{"formula": "SrCu3Al5", "sg": "Pnma", "xc": "r2SCAN", "bulk modulus B0 [GPa]": 88}
{"formula": "Gd3Si2O8Br", "sg": "Ima2", "xc": "r2SCAN", "mh* (∥ c) [m_0]": 0.79, "hole effective mass along b [m_0]": 6.0, "hole mass along the a-axis [m_0]": 42}
{"formula": "wurtzite ZnS", "case": "Cu replacing Zn", "xc": "r²SCAN with HSE06 band edges", "remark": "further charges may be stable", "number of unpaired electrons per defect of charge 0": 1, "number of unpaired electrons per defect of charge -1": 0.00}
{"formula": "Ba8Bi5As", "sg": "I-4", "xc": "r²SCAN+rVV10", "EFG tensor eigenvalue Vzz for As [×10²¹ V/m²]": 3.43, "As-site field-gradient asymmetry parameter": 0.00, "magnitude of the As quadrupole coupling constant [MHz]": 25.8, "position of the highest-frequency peak in the arsenic NQR spectrum [MHz]": 12.9}
{"formula": "RbGeNbS5", "sg": "P-1", "xc": "r²SCAN+rVV10", "energy offset between the first and second valence bands [eV]": 0.01}
{"formula": "C3H7NO2", "sg": "P-1", "xc": "r²SCAN+D3(BJ)", "remark": "doubtful: two programs disagree under rVV10", "V/N [Å3/atom]": 8.9, "experiment": "volume = 9.91 Å³/atom (diffraction)"}
{"formula": "ordered In2.5Ga0.5AsBi2", "sg": "C2", "xc": "PET-OMat-S (machine-learned potential)", "lowest zone-center optical phonon frequency (negative if imaginary) [cm^-1]": 25.20}
{"formula": "Hf3Zr4Fe2", "sg": "P-1", "xc": "r2SCAN", "DOS at EF with SOC [per eV per atom]": 0.99, "binding energy per atom relative to free atoms (SOC included) [eV atom⁻¹]": 5.46}
{"formula": "Ti5Ta3C4", "sg": "R3m", "case": "Hf substituting for Ti (site 1 of 3), 1 in 20", "xc": "r²SCAN+SOC", "DOS within ~0.4 eV of EF [states/eV per atom]": 0.596}
{"formula": "zinc-blende HgSe", "case": "-1% biaxial strain in the (111) plane", "xc": "MS1", "energy difference ΔE with respect to the unstrained lattice [meV/atom]": 1.616, "direction-averaged in-plane stress σip (positive for tension) [GPa]": -0.843}
{"formula": "CeSe2S", "sg": "P21/m", "case": "at 300 K", "xc": "r²SCAN+rVV10", "median mean free path of heat-carrying phonons [nm]": 16, "median phonon group velocity (heat-carrying modes) [km/s]": 1.6, "median heat-carrier lifetime [ps]": 9.7}
{"formula": "Al7P2AsSb4", "sg": "R3m", "xc": "r2SCAN", "conduction-band effective mass [m_0]": 0.17}
{"formula": "Sn2CdS3", "sg": "I4/mmm", "xc": "LDA", "lowest zone-center optical phonon frequency (negative if imaginary) [cm^-1]": 16.46}
{"formula": "ZrRhIn5", "sg": "P4/mmm", "xc": "r2SCAN", "single-crystal elastic constant C11 [GPa]": 155, "single-crystal elastic constant C12 [GPa]": 51.1, "single-crystal elastic constant C13 [GPa]": 70.5, "single-crystal elastic constant C33 [GPa]": 153, "single-crystal elastic constant C44 [GPa]": 36.8, "single-crystal elastic constant C66 [GPa]": 33.9}
{"formula": "YZrAg4", "sg": "Cmmm", "xc": "HSE06", "computed energy band gap [eV]": 0.00}
{"formula": "MnGe2F6", "sg": "P21/c", "xc": "r²SCAN+U", "single-crystal elastic constant C11 [GPa]": 15.7, "single-crystal elastic constant C12 [GPa]": 5.5, "single-crystal elastic constant C13 [GPa]": 10.5, "single-crystal elastic constant C22 [GPa]": 14.2, "single-crystal elastic constant C23 [GPa]": 17.1, "single-crystal elastic constant C33 [GPa]": 72.3}